Zn2STe [P3m1], -1% biaxial strain in the (0001) plane by Stillinger-Weber (force field) -> energy difference ΔE with respect to the unstrained lattice 3.274 meV/atom, mean in-plane stress σ_∥ (positive = tensile) -2.213 GPa
AlBNP [P3m1, No. 156], -1% equibiaxial strain in (0001) by PBEsol (remark: doubtful) -> static ε_r 10.3
Re11Pd2Al7 [P4/mmm] by PBE -> E_f -0.33 eV per atom
delafossite copper gallium oxide, P = 15 GPa by PBEsol -> cell volume per atom 10.1 Å3/atom; vs experiment: CuGaO2 (R-3m) at ambient pressure: volume 11.32 Å³/atom (diffraction)